First-principles data

Task: estimate the r2SCAN result for In2Pt8As [No. 123].
Answer: formation energy -0.42 eV per atom

Task: estimate the r²SCAN+D3(BJ) result for Ga2As2Se3Te3 [No. 10].
Answer: formation energy -0.17 eV per atom

Task: estimate the mBEEF result for NiGe3S4 [No. 47] (remark: doubtful: it includes the strain energy of another functional's geometry).
Answer: formation energy -0.10 eV per atom

Task: estimate the r²SCAN+U+rVV10 result for CoF2 [No. 162].
Answer: formation energy -2.31 eV per atom
When CoF2 (P42/mnm) is measured, the formation enthalpy is -692 kJ/mol (single crystal, 298 K).

Task: estimate the rSCAN result for HgCd2STe2 [No. 119].
Answer: formation energy -0.48 eV per atom

Q: What does PBEsol give for FeNaO6Cl [No. 149]?
A: The formation energy is -0.56 eV per atom.

Task: estimate the AM05+SOC result for Pb2RhRuBa2 [No. 115] (remark: doubtful: it includes the strain energy of another functional's geometry).
Answer: formation energy -0.19 eV per atom

Q: What does HSE06 give for InAuLaGe2 [No. 119] (remark: doubtful: it includes the strain energy of another functional's geometry)?
A: The formation energy is -0.50 eV per atom.

Q: What does LDA give for Mo2Ir3Ni3 [P-6m2] (remark: doubtful: it includes the strain energy of another functional's geometry)?
A: The formation energy is -0.20 eV per atom.

Task: estimate the r2SCAN result for Al4Pd3Fe [No. 146].
Answer: formation energy -0.68 eV per atom

Q: What does r²SCAN+rVV10 give for RhInSb2 [Cmce]?
A: The formation energy is -0.31 eV per atom.

Q: What does r²SCAN+rVV10 give for GaNiTi4C2 [No. 187]?
A: The formation energy is -0.73 eV per atom.

Task: estimate the BEEF-vdW result for B2 AlRh.
Answer: formation energy -1.08 eV per atom
In the lab, it shows a formation enthalpy of -212.7 kJ/mol (powder, direct synthesis calorimetry).

Q: What does WC give for AgF2H [No. 166] (remark: doubtful: it includes the strain energy of another functional's geometry)?
A: The formation energy is -1.27 eV per atom.

Q: What does r2SCAN give for RuYb6O12 [No. 148]?
A: The formation energy is -2.97 eV per atom.

Q: What does LDA give for Cu4Si [No. 87] (remark: doubtful: it includes the strain energy of another functional's geometry)?
A: The formation energy is -0.06 eV per atom.

Q: What does LDA give for a freestanding sheet of PdP2S6 [No. 5] (1 layer) (remark: doubtful: it includes the strain energy of another functional's geometry)?
A: The formation energy is -0.30 eV per atom.

Q: What does r2SCAN give for Y2O2CN2 [No. 194]?
A: The formation energy is -2.40 eV per atom.

Q: What does r2SCAN give for Al3ZrHf [No. 5]?
A: The formation energy is -0.53 eV per atom.

Q: What does r2SCAN give for GaPd6Ba2Si [No. 12]?
A: The formation energy is -0.69 eV per atom.

Q: What does PBEsol give for PtMn2Cr [No. 123] (remark: doubtful)?
A: The formation energy is -0.16 eV per atom.

Task: estimate the PBEsol result for Pb2ZrTiO6 [Pmm2].
Answer: formation energy -2.48 eV per atom

Q: What does r2SCAN give for Ru5Nb2TiB2 [No. 127]?
A: The formation energy is -0.62 eV per atom.

Task: estimate the r2SCAN result for Fe4Mo4Si7 [No. 139].
Answer: formation energy -0.32 eV per atom

Q: What does r2SCAN give for PdAu2Ga4 [C2/m]?
A: The formation energy is -0.28 eV per atom.

Q: What does PBE give for CdI2-type MgI2?
A: The formation energy is -1.07 eV per atom.
Experiment gives it a formation enthalpy of -364 kJ/mol (298 K).

Q: What does MACE-MPA-0 (machine-learned potential) give for Pt5PdFe3Mn [No. 25] (remark: not the ground state)?
A: The formation energy is -0.23 eV per atom.

Q: What does r2SCAN give for Mo2Hf2N [No. 143]?
A: The formation energy is -0.75 eV per atom.

Task: estimate the r2SCAN result for Bi3In2Sb [No. 187].
Answer: formation energy 0.11 eV per atom

Task: estimate the r2SCAN result for Sr2Sb2O2Te3 [No. 12].
Answer: formation energy -1.53 eV per atom

Task: estimate the r²SCAN+rVV10 result for Mo3S5Te [P3m1].
Answer: formation energy -0.66 eV per atom

Task: estimate the rev-vdW-DF2 result for Ge2Bi3SbSe8 [Pm].
Answer: formation energy -0.30 eV per atom